Simulation summary

| compound | space group | system | theory | remark | result | experiment |
|---|---|---|---|---|---|---|
| Zn4Sn2SeS3Cl8 | P2/c | start: r²SCAN | GW (G0W0@r²SCAN) | - | calculated band gap 2.84 eV | - |
| Co6Ge5Ti | Cmmm, No. 65 | - | DFT-r2SCAN | - | V/N 12.2 Å³ per atom | - |
| SrZr0.5Sn0.5O3/Ba0.5Ca0.5Hf0.75Ge0.25O3 on LaInO3(001) | - | - | a dielectric-dependent hybrid+SOC | this method failed a lab check: barrier for electrons | ΔE_c (Ba0.5Ca0.5Hf0.75Ge0.25O3 relative to SrZr0.5Sn0.5O3) -0.514 eV | - |
| single-layer α-In2Se3 (octahedral In down) in contact with Ru(10-10) | - | - | r²SCAN+rVV10 | the sheet didn't stay whole | energy per unit area to separate the interface into unrelaxed slabs 3.775 J/m²; interlayer distance 1.828 Å; contact work function 4.847 eV; vacuum level change (sheet-covered minus bare surface) -0.375 eV | - |
| demicheleite-(I) (BiIS) | Pnma, No. 62 | - | HSE06@PBE | - | calculated largest spacing between adjacent energy levels near the Fermi level 2.495 eV; calculated energy gap between occupied and unoccupied states 2.495 eV | band gap = 1.5 eV (powder, room-temperature diffuse reflectance) |
| CoIr3Rh12 | P4/mmm, No. 123 | - | DFT-r2SCAN | - | formation energy 0.00 eV per atom | - |
| Sr2GeO4 | Fddd | Cl on O's site | DD-RSH-CAM | - | (-1/+1) defect level above the top of the valence band 5.80 eV; (-1/+1) defect level below the bottom of the conduction band 1.51 eV | - |
| BrCl3CsLi2Rb | Cm, No. 8 | - | DFT-PBEsol | - | V/N 28.7 Å³ per atom | - |
| HfTiZn | P4/nmm, No. 129 | - | DFT-PBEsol | - | lowest optical phonon frequency at Γ (imaginary shown as negative) 93.77 1/cm | - |
| InGaZnO4 glass | - | Co atom occupying a Ga site | DFT-HSE06 | this method missed its lab check; a learned potential made the glass; only 3 of 6 sites gave a value; often inside a band | σ[ε_vert(0→-1) − E_VBM] over sites 0.27 eV | - |
| HfNiZr2 | P4/mmm, No. 123 | in the unit cell of HfZr2Pd | HISS | without LO-TO splitting | top zone-centre optical mode 169 1/cm | - |
| cubic HfO3Sr | Pm-3m, No. 221 | holes in the valence band | r²SCAN+SOC | - | maximum PF/τ at room temperature 34 ×10¹⁰ W/(m K² s); maximum PF/τ at 600 K 72 ×10¹⁰ W/(m K² s); maximum PF/τ at 900 K 100 ×10¹⁰ W/(m K² s) | - |
| Pd2AuBi | - | (110) film, about 9 Å thick, with Pt for the outermost Au | MS-PBEl | - | work function Φ 4.60 eV | - |
| Cs2O12Pa3Re | R-3m, No. 166 | - | DFT-r2SCAN | - | splitting of the top two valence bands 0.14 eV | - |
| CrGaSe8V3 | R3m, No. 160 | - | DFT-r2SCAN | - | rate of change of the band gap with pressure -44.7 meV/GPa; calculated ∂E_g/∂(ln V) 2.69 eV; calculated derivative of the smallest direct gap with respect to ln V 0.14 eV; slope of ln(magnetic moment) vs. ln(volume) 0.34; bulk modulus 60.2 GPa | - |
| Sr2MgO2Cl2 | I4/mmm | - | DFT-r2SCAN | - | ΔE_hull 32 meV/atom; cohesive energy of the solid 4.86 eV per atom; crystallographic density D_x 3.99 g/cm^3 | - |
| Ga2SeTe2 | Imm2, No. 44 | - | r²SCAN+rVV10 | - | rate of change of the band gap with pressure -86.7 meV/GPa; calculated ∂E_g/∂(ln V) 2.58 eV; bulk modulus 29.7 GPa | Ga2SeTe2 (defect zincblende, aperiodic 2D vacancy structures, F-43m): bulk modulus = 38 GPa (powder, 300 K, high-pressure X-ray diffraction in diamond anvil cell) |
| BMn2Rh6 | Fm-3m, No. 225 | - | DFT-HSE06 | - | calculated band gap 0.00 eV | - |
| Cu3PSe4 | I-42m, No. 121 | - | DFT-r2SCAN | - | root-mean-square displacement of Cu along one axis at 298 K 0.130 Å; root-mean-square displacement of P along one axis at 298 K 0.088 Å; root-mean-square displacement of Se along one axis at 298 K 0.099 Å | - |
| Ga2LaRh | P21/m, No. 11 | - | DFT-r2SCAN | - | hyperbolic bandwidth 0.00 eV; interband ε_2 averaged over 800–2500 nm 31 | - |
| AgCl6CsNi | P312, No. 149 | - | r²SCAN+U+rVV10 | - | V/N 30.0 Å³ per atom | - |
| P2Zn | Pna21, No. 33 | - | DFT-r2SCAN | - | electron band mass 0.49 mₑ | - |
| Co5YZr4 | P4/mmm, No. 123 | - | DFT-r2SCAN | - | 4d-projected electron count per Y site in the occupied bands 2.3; occupied Y 4d band centre relative to E_F -1.98 eV; 4d-projected electron count per Zr site in the occupied bands 3.2; occupied Zr 4d band centre relative to E_F -2.37 eV; 3d-projected electron count per Co site in the occupied bands 7.8; occupied Co 3d band centre relative to E_F -2.29 eV | - |
| CaCo2Si2N | I4/mmm | - | MACE-MPA-0 (machine-learned potential) | - | lowest optical phonon frequency at Γ (imaginary shown as negative) 161.3 1/cm | - |
| LiPS4Zn | I-4, No. 82 | at a temperature of 300 K | DFT-r2SCAN | - | lattice thermal conductivity along the a axis 4.5 W/m-K; κ_ph ∥ b 4.5 W/m-K; κ_L,c 6.0 W/m-K | - |
| TiO2 glass | - | interstitial Li atom, average over sites, Fermi level at the valence band maximum, chemical potential of Li set to bcc metal | DFT-r2SCAN | the same calculation in HSE06 failed its lab check; a learned potential made the glass | E_form for charge state +1 -4.90 eV; E_form for charge state 0 -2.05 eV | - |
| wurtzite OZn | P63mc, No. 186 | Mg atom occupying a Zn lattice site paired with a Mg atom occupying a Zn lattice site | DFT-HSE06 | - | E_b (Mg_Zn[0] + Mg_Zn[0] ⇌ (Mg_Zn–Mg_Zn)[0], isolated defects minus complex) -0.01 eV | - |
| Cu2HgSe3SnTe | Cm, No. 8 | - | r²SCAN+rVV10 | - | Cu phonon band center 119 1/cm; Hg phonon band center 59 1/cm; Sn phonon band center 133 1/cm; Te phonon band center 118 1/cm; Se phonon band center 150 1/cm | - |
| Y2PtAu | Fm-3m | - | DFT-r2SCAN | - | interband ε_2 at 3 eV 6.4; interband ε_2 at 5 eV 9.2 | - |
| I2K2ORb2 | I4/mmm, No. 139 | Ho atom occupying a K lattice site, in the growth regime where the defect forms most readily | r²SCAN+rVV10 with HSE06 band edges | further charges may be stable | E_f(q = +2, E_F = E_VBM) 1.16 eV; E_f(q = +1, E_F = E_VBM) 2.64 eV; E_f(q = 0, E_F = E_VBM) 4.85 eV | - |
| Cd4HgSeTe4 | R3m, No. 160 | ε_biax = +1.5% in the (0001) plane, all other strains zero | DFT-PBEsol | without LO-TO splitting | top zone-centre optical mode 174 1/cm | - |
| Al3Au3Mn2 | P63/mcm, No. 193 | - | DFT-r2SCAN | - | 3d-projected electron count per Mn site in the occupied bands 5.6; occupied Mn 3d band centre relative to E_F -3.26 eV; 5d-projected electron count per Au site in the occupied bands 9.6; occupied Au 5d band centre relative to E_F -5.88 eV; 3p-projected electron count per Al site in the occupied bands 2.4; occupied Al 3p band centre relative to E_F -3.79 eV | - |